Calculated properties

DFT (r2SCAN) gives Ta3Nb2B6 (space group #65) an ε′(633 nm) of -1.1 and an imaginary part of the dielectric constant at a wavelength of 633 nm of 20.
HSE06 with r²SCAN's spin-orbit shift predicts that a W0.75Mo0.25Se2/MoSeTe van der Waals heterostructure has a calculated band gap of MoSeTe of 1.59 eV and a calculated band gap of W0.75Mo0.25Se2 of 1.74 eV.
DFT (r2SCAN) gives Sc3Pd3In2Sn (space group #38) an unscreened intraband plasma energy of 3.08 eV, an unscreened plasma energy (minimum over polarisation directions) of 1.84 eV, a lowest bulk plasmon energy of 11.73 eV, a solar absorptance of an opaque sample of 45 %, a light transmittance τv of a 10 nm layer of 23 % and a width of the energy range where the principal components of Re ε differ in sign of 0.21 eV.
r²SCAN+SOC gives electrons in Au2TeS (space group Cm) (remark: The undoped crystal's own electrons and holes change the coefficient by 10 μV/K or more up to 10²⁰ per cm³ at 300 K, up to 10²⁰ at 600 K and up to 10²⁰ at 900 K, and the second set's often at heavier doping and lower temperature too. Those values hang on the overlap, and on giving electrons and holes the same relaxation time. r2SCAN can close a real gap. HSE06 gives these bands no gap) a thermopower at 300 K for a doping level of 1e+18 cm⁻³ of -6 uV/K, a thermopower at 300 K for a doping level of 1e+19 cm⁻³ of -7 uV/K, a thermopower at 300 K for a doping level of 1e+20 cm⁻³ of -18 uV/K and a thermopower at 300 K for a doping level of 1e+21 cm⁻³ of -21 uV/K.
r²SCAN shifted to the HSE06 gap gives Bi2O(PO4) (space group #15) a calculated onset–gap separation (E_onset − E_gap) of 0.00 eV, a direct-transition absorption onset at α = 10 × 10⁴ cm⁻¹ of 2.47 eV, a direct absorption coefficient at 589 nm of 0.00 per μm and an ideal solar cell efficiency η (thickness L = 0.5 μm, direct absorption) of 14.6 %.
hybrid DFT (HSE06) predicts that Al11O15N (space group P1) has an atomic volume of 9.2 Å3/atom.
DFT-PBEsol gives La3RhAl3Ge2 (space group #189) an elastic tensor component C33 of 163.0 GPa, an elastic tensor component C44 of 76.11 GPa, a Poisson's ratio (Hill) of 0.251, a polycrystalline longitudinal sound velocity of 4.857 km s⁻¹, a shear sound speed (polycrystalline) of 2.802 km s⁻¹ and a Debye temperature from elastic constants of 331.8 K.
optB86b-vdW gives CuInSn (space group P42/mmc) a N(E) within ~0.2 eV of EF of 0.357 states/eV per atom.
DFT (LDA) predicts that WMo2Ta (space group P4/mmm) (on the lattice of WMo2Cr) has a calculated Eg of 0.00 eV.
DFT (r2SCAN) gives neutral V_O in Bi4O4Se3 (space group #38) (2b lattice site, (x, y, z) = (0.5, 0, 0.61), O-rich chemical potential limit) (remark: Another defect let the crystal relax to a form that is 5 meV per atom lower, so the crystal is unstable at 0 K, and these numbers are for the undistorted form) a defect formation enthalpy ΔHf of 3.39 eV.
Experiment gives C5H4N2O2 (P21/m) a = 6.008, b = 6.352, c = 7.483 Å (single crystal, 293 K, single-crystal X-ray diffraction, on the paper's own axes). r²SCAN+D3(BJ) gives C5H4N2O2 (space group #11) (under 2 GPa) a unit cell dimension a of 5.742 Å, a b of 5.697 Å, a unit cell dimension c of 7.361 Å, a mass density of 1.833 g/cm³, an average nearest-neighbor distance of 1.155 Å and a shortest center-to-vertex distance in the O coordination polyhedron of 1.055 Å.
PET-MAD-S 1.6 (machine-learned potential) predicts that ordered Mg0.5Cd0.5GeP2 (space group #160) (1:1 superlattice) has a ΔHf of -0.14 eV atom⁻¹.
r²SCAN+rVV10 gives Cr2Mo2Te5 (space group #194) (remark: the magnetic order is undecided) a maximum local moment m_max of 3.26 μB, a magnetization of 0.31 T, a magnitude of the spin polarization at the Fermi level of 39 % and a min(E_non-FM) − EFM of 0.0 meV per magnetic atom.
r²SCAN+SOC gives Y2WCrSi2C (space group #8) a spin contribution to the magnetization of 0.07 T.
r²SCAN+rVV10 predicts that CuC4N10H10Cl2 (space group P-1) has an elastic tensor component C44 of 14.2 GPa, an elastic tensor component C55 of 16.8 GPa, an elastic tensor component C66 of 13.7 GPa, an elastic tensor component C14 of 0.6 GPa, an elastic tensor component C15 of -5.0 GPa and an elastic tensor component C16 of -5.8 GPa.
r²SCAN with HSE06 band edges predicts that O_i in columbite-type MgNb2O6 has a PL band width W(300 K) for electron capture by the +1 state of 0.74 eV.